Simulation summary

| formula | space group | system | functional | remark | result | observed |
|---|---|---|---|---|---|---|
| CeY3Ru3 | R3m, #160 | - | r²SCAN | - | formation energy -0.40 eV per atom | - |
| LaTaO4 | Cmc2_1, #36 | +3% biaxial strain parallel to (100) | r2SCAN+SOC | - | energy relative to the unstrained cell 16.21 meV/atom; mean in-plane stress, positive in tension 6.044 GPa | - |
| SrMgGe | Pnma, #62 | - | HSE06 + SOC | - | undoped Seebeck coefficient (a, 300 K) 329 μV/K; undoped Seebeck coefficient (a, 600 K) 119 μV/K; undoped Seebeck coefficient (a, 900 K) 49 μV/K; undoped Seebeck coefficient (b, 300 K) -554 μV/K; undoped Seebeck coefficient (b, 600 K) -295 μV/K; undoped Seebeck coefficient (b, 900 K) -189 μV/K | - |
| KAu4Sn6 | Fddd, #70 | - | PBEsol+DMFT at 600 K with a fixed double counting, paramagnetic | - | paramagnet's gap by DMFT 0.0 eV; mass enhancement by DMFT 1.00; electronic heat capacity coefficient γ by DMFT, per formula unit 9.0 mJ/(mol K²); largest instantaneous local moment along one axis by DMFT 0.49 μB; paramagnet's largest lasting local moment along one axis by DMFT 0.00 μB | - |
| Cs6AgAuO2 | P-6m2, #187 | - | r²SCAN | - | lowest optical phonon at the zone centre (negative if imaginary) 17.61 cm⁻¹ | - |
| MgAg3Zn3 | P6_3/m, #176 | - | r²SCAN | - | field gradient Vzz (Zn) -1.00 ×10²¹ V/m²; field gradient's asymmetry (Zn) 0.41; quadrupole coupling size (Zn) 2.95 MHz; highest NQR line (Zn) 0.859 MHz | - |
| A15 V3Pd | - | - | r²SCAN | - | largest spin moment within a sphere 0.91 μB | - |
| LuAP (LuAlO3) | - | - | HSE | - | Young's modulus in HSE06 321 GPa; shear modulus in HSE06 128 GPa; bulk modulus in HSE06 218 GPa; Young's modulus over density 38.4 GPa cm³/g | - |
| SnNb2O6 | C2/c | - | GW (G0W0 from r2SCAN) | - | calculated least direct gap 3.20 eV; quasiparticle weight at valence top 0.78; quasiparticle weight at conduction bottom 0.77; calculated band gap with spin-orbit coupling 3.07 eV; calculated least direct gap with spin-orbit coupling 3.19 eV | optical gap 2.33 eV (roughly, with about 2.45 eV in most powders from a flux, at an unstated temperature, by diffuse reflectance) |
| ThSc4 | Cmmm, #65 | - | r²SCAN | - | bulk modulus 54 GPa | - |
| CsMgAgS2 | Cmme, #67 | under biaxial strain of +3% in the (010) plane, other dimensions fixed | GGA-PBEsol | - | lowest optical phonon at the zone centre (negative if imaginary) 22.04 cm⁻¹ | - |
| RbPd2Se3 | R-3m | - | r2SCAN+rVV10 | - | mean electron effective mass 0.35 electron masses | - |
| Mn2CuGa4 | I4/mmm, #139 | - | r²SCAN | - | resistivity times mean free path along worst axis 13.9 ×10⁻¹⁶ Ω m²; spin polarisation of current 35 % | - |
| Ta8Co | I4/mmm, #139 | - | GGA-PBEsol | - | lowest optical phonon at the zone centre (negative if imaginary) 87.45 cm⁻¹ | - |
| BaCa2(CO3)2F2 | Cmcm, #63 | substitutional K on the Ba site, growth conditions giving the lowest defect formation energy | r2SCAN with HSE06 band edges | further charges may be stable | formation energy with Fermi level at valence band top (charge 0) 1.09 eV; formation energy with Fermi level at valence band top (charge -1) 2.71 eV | - |
| MgCrIn5 | P4/mmm, #123 | - | r²SCAN | - | wavelength (dip in reflectance) 600 nm; reflectance (dip in reflectance) 72 % | - |
| MoO2 | Pnma, #62 | - | r2SCAN+U | - | formation energy -1.97 eV per atom | MoO2 (P21/c): formation enthalpy -588 kJ/mol, or -2.03 eV/atom (298 K) |
| KCdCo2Cl8 | P-1, #2 | - | r2SCAN+U+rVV10 | - | mean electron effective mass 14.00 electron masses | - |
| Fe5NiPt6 | Cmmm, #65 | - | r2SCAN + SOC | - | spin magnetisation 1.38 T | - |
| CaFe2C2 | I4/mmm | - | MS2 | - | density of states within about 0.2 eV of the Fermi level 0.509 states/eV per atom | - |
| Ta2Li | P21/m | at 20 GPa | DFT-LDA | - | volume 14.2 Å³ per atom | - |
| Pm-3m CoGa(110) on R-3m BaSiF6(11-20) | - | - | r2SCAN+rVV10 with HSE06 band edges | this method failed a lab check: a barrier's change between two metals on one substrate | electron barrier 4.11 eV; hole barrier 6.20 eV | - |
| Y2ZnSe4 spinel | - | - | r2SCAN + SOC | The undoped crystal's own electrons and holes change the coefficient by 10 μV/K or more up to 10¹⁸ per cm³ at 600 K and up to 10¹⁹ at 900 K, and the second set's often at heavier doping and lower temperature too. Those values, of which some even have their sign reversed, hang on the gap, and on giving electrons and holes the same relaxation time. r2SCAN usually makes a gap too narrow. HSE06 gives these bands a gap of 0.91 eV | undoped Seebeck coefficient with scattering by density of states (300 K) -840 μV/K; undoped Seebeck coefficient with scattering by density of states (600 K) -440 μV/K; undoped Seebeck coefficient with scattering by density of states (900 K) -306 μV/K | - |
| NaTlAu2Te2 | P-3m1, #164 | - | r2SCAN+rVV10 | - | states at Fermi level with spin-orbit coupling 0.03 per eV per atom | - |
| two-layer Sb2S2O slab | - | - | r2SCAN+rVV10 | this method failed a lab check: normal stiffness | normal stiffness 77.3 GPa/nm | - |
| CaPb(CO3)2 | R-3, #148 | - | r²SCAN | - | energy above hull 10 meV/atom; cohesive energy 5.67 eV/atom; density 4.54 g/cm³; formation energy with spin-orbit coupling -1.918 eV/atom | - |
| Pd5Se4 | P2_1/c, #14 | - | PET-OMAD-S (machine-learned potential) | - | lowest optical phonon at the zone centre (negative if imaginary) 44.96 cm⁻¹ | - |
| Ce3Pd6Sb5 | Pmmn | - | r²SCAN | - | nearest neighbours (Pd–Sb) 2.62 Å; nearest neighbours (Pd–Pd) 2.77 Å; nearest neighbours (Ce–Pd) 3.31 Å; nearest neighbours (Ce–Sb) 3.31 Å | - |
| Tl2CaUSe4 | P2/m, #10 | - | r2SCAN+rVV10 | - | sizes of spin moments (with spin-orbit coupling, U) 1.88 μB; net spin moment (with spin-orbit coupling) 1.91 μB per formula unit | - |
| K2MgSnPo4 | I-42m | - | r2SCAN+rVV10 | - | mean electron effective mass 0.32 electron masses | - |
| thorium(IV) phosphide (110) on top of indium phosphide (110) | - | - | r2SCAN+rVV10 with HSE06 band edges | - | valence offset (film less substrate) 0.329 eV; conduction offset (film less substrate) -0.506 eV | - |
| AgAsSeS | Pm, #6 | - | r²SCAN | - | bulk modulus 41 GPa | - |